The first ionization energy of Sr is 5.69 eV.

The first ionization energy of He is 24.59 eV.

The first ionization energy of Mn is 7.43 eV.

The first ionization energy of the Pt atom is 8.96 eV.

For U, the first ionization energy is 6.19 eV.

The element Fe has a first ionization energy of 7.90 eV.